{"formula": "Co1 S1 Sb1", "sg": "P213, no. 198", "xc": "DFT-r2SCAN", "electronic permittivity": 20.7, "ionic permittivity": 5.97, "refractive index": 4.55, "birefringence": 0.000, "reflectance below the gap": 0.409, "electronic polarisability [Å³ per formula unit]": 10.3}
{"formula": "V4SnGeC2", "sg": "P-6m2", "xc": "DFT-r2SCAN", "band centre from the Fermi level (filled shells, Ge 4s) [eV]": -9.05, "electrons per atom (filled shells, Ge 4p)": 2.9, "band centre from the Fermi level (filled shells, Ge 4p) [eV]": -3.63, "electrons per atom (filled shells, C 2p)": 3.3, "band centre from the Fermi level (filled shells, C 2p) [eV]": -4.59}
{"formula": "Au2 N1 S1 Sr6", "sg": "P21/c, no. 14", "xc": "r²SCAN+rVV10", "mean Bader basin volume (Sr) [Å³]": 22.6, "mean Bader basin volume (Au) [Å³]": 53.7, "mean Bader basin volume (N) [Å³]": 22.4, "mean Bader basin volume (S) [Å³]": 34.3}
{"formula": "ordered Ga0.75Al0.25Sb", "sg": "P-43m, no. 215", "case": "Al 2p XPS peak, reference: aluminium, in space group 225", "xc": "DFT-r2SCAN", "binding energy from the valence band top [eV]": 72.93, "binding energy shift [eV]": 0.23, "initial state part of the shift [eV]": -0.09, "screening part of the shift [eV]": 0.32}
{"formula": "Sc4Li2Al3Ga", "sg": "Amm2", "xc": "DFT-r2SCAN", "density of states within about 0.4 eV of the Fermi level [states/eV per atom]": 0.695, "energy of mixing from Sc2LiGa2 and Sc2LiAl2 in the P4/mbm structure [meV/atom]": 1.330}
{"formula": "Mo3 N1 Pt1", "sg": "Pm-3m, no. 221", "xc": "DFT-r2SCAN", "shear modulus [GPa]": 159, "Young's modulus [GPa]": 406, "Poisson ratio": 0.28, "density [g/cm³]": 12.2, "hydrostatic bulk modulus [GPa]": 302, "universal anisotropy index": 0.32}
{"formula": "Ga2 Mg1 P4 Si1", "sg": "I-42m, no. 121", "xc": "DFT-r2SCAN", "density [g/cm³]": 3.18, "energy above competing phases [meV/atom]": 18, "cohesive energy [eV/atom]": 3.71}
{"formula": "Cl6 Cs1 H1 Pd1", "sg": "P-1, no. 2", "xc": "r²SCAN+rVV10 shifted to the HSE06 gap", "refractive index at 589 nm (at 7° from b)": 2.29, "refractive index at 589 nm (nearly perpendicular to the ab plane)": 2.42, "refractive index at 589 nm (at 4° from a)": 2.70}
{"formula": "F7 Na3 Sc1", "sg": "Cm, no. 8", "xc": "DFT-r2SCAN", "states at the Fermi level per eV per atom of its element (Sc 3d)": 0.004, "states at the Fermi level per eV per atom of its element (F 2p)": 0.15}
{"formula": "Ag4 Ca2 In3", "sg": "Cmce, no. 64", "xc": "DFT-r2SCAN", "width of hyperbolic range [eV]": 0.00, "mean interband ε2 from 800 to 2500 nm": 48}
{"formula": "Fe1 O3 Ti1", "sg": "P1, no. 1", "xc": "r²SCAN+U", "remark": "without LO-TO splitting", "highest zone-center phonon frequency [cm⁻¹]": 688, "measured": "Fe1 O3 Ti1 (ilmenite, R-3): highest zone-centre phonon = 681.7 cm⁻¹ (300 K, Raman spectroscopy)"}
{"formula": "Ba1 Cu1 Te3 Y1", "sg": "Cmcm, no. 63", "case": "n-type carriers", "xc": "r²SCAN+SOC", "remark": "The undoped crystal's own electrons and holes change the coefficient by 10 μV/K or more up to 10¹⁸ per cm³ at 600 K and up to 10¹⁹ at 900 K, and the second set's often at heavier doping and lower temperature too. Those values hang on the gap, and on giving electrons and holes the same relaxation time. r2SCAN usually makes a gap too narrow. HSE06 gives these bands a gap of 0.90 eV", "Seebeck coefficient at 300 K (doping 1e+18 per cm³) [μV/K]": -422, "Seebeck coefficient at 300 K (doping 1e+19 per cm³) [μV/K]": -229, "Seebeck coefficient at 300 K (doping 1e+20 per cm³) [μV/K]": -78}
{"formula": "Al1 In1 La1 Zn2", "sg": "I-4m2, no. 119", "xc": "DFT-r2SCAN", "shear modulus [GPa]": 49.8, "Young's modulus [GPa]": 122, "Poisson ratio": 0.23, "density [g/cm³]": 6.46, "hydrostatic bulk modulus [GPa]": 75.1, "universal anisotropy index": 0.33}
{"formula": "M-type HoTaO4", "xc": "DFT-r2SCAN", "remark": "4f levels left out", "gap slope with pressure [meV/GPa]": 1.9, "calculated gap slope with log volume [eV]": -0.31, "calculated least direct gap slope with log volume [eV]": 0.82, "hydrostatic bulk modulus [GPa]": 169}
{"formula": "K1 Li1 S2 Zn1", "sg": "I-4m2, no. 119", "xc": "PET-OMat-S (machine-learned potential)", "formation energy [eV per atom]": -1.14}
{"formula": "K3BP2", "sg": "C2/c", "case": "at 300 K", "xc": "r²SCAN+rVV10", "median free path (heat carriers) [nm]": 11, "median speed (heat carriers) [km/s]": 2.5, "median lifetime (heat carriers) [ps]": 3.6}
{"formula": "Ca1 In1 La1 Mg1", "sg": "F-43m, no. 216", "xc": "DFT-r2SCAN", "electrons per atom (filled shells, In 5p)": 2.9, "band centre from the Fermi level (filled shells, In 5p) [eV]": -1.50}
{"formula": "melt-quenched amorphous As-Te-Sb-Se (27 at.% Te, 21 at.% Sb and 14 at.% Se, balance As)", "xc": "r²SCAN with HSE06's shift", "remark": "a learned potential made the glass", "refractive index at 1550 nm": 4.361}
{"formula": "Ca2 Cu9 Y1", "sg": "R-3m, no. 166", "xc": "DFT-r2SCAN", "field gradient Vzz (Ca) [×10²¹ V/m²]": -0.69, "field gradient's asymmetry (Ca)": 0.00, "quadrupole coupling size (Ca) [MHz]": 0.680, "highest NQR line (Ca) [MHz]": 0.146, "field gradient Vzz (Y) [×10²¹ V/m²]": 7.53, "field gradient's asymmetry (Y)": 0.00}
{"formula": "Ag6 Ca3 Mg2", "sg": "Im-3m, no. 229", "xc": "DFT-r2SCAN", "states at the Fermi level [per eV per atom]": 0.41}
{"formula": "Cu2 Rh1 Sc1", "sg": "P3, no. 143", "xc": "DFT-r2SCAN", "density [g/cm³]": 8.10, "energy above competing phases [meV/atom]": 34, "cohesive energy [eV/atom]": 4.82, "states at Fermi level [per eV per atom]": 0.30}
{"formula": "Cd1 Ga4 S1 Sb4", "sg": "R3m, no. 160", "case": "temperature: 900, bands: hse06", "xc": "Boltzmann transport at a constant relaxation time (r²SCAN's bands fitted to HSE06's, with spin-orbit coupling)", "Seebeck coefficient without doping at 900 K [μV/K]": -163}
{"formula": "L21 Pd2HfIn", "xc": "vdW-DF-cx", "net magnetic moment [μB per atom]": 0.00}
{"formula": "Ag1 Ga1 Pd6", "sg": "P4/mmm, no. 123", "xc": "DFT-r2SCAN", "volume [Å³ per atom]": 15.1}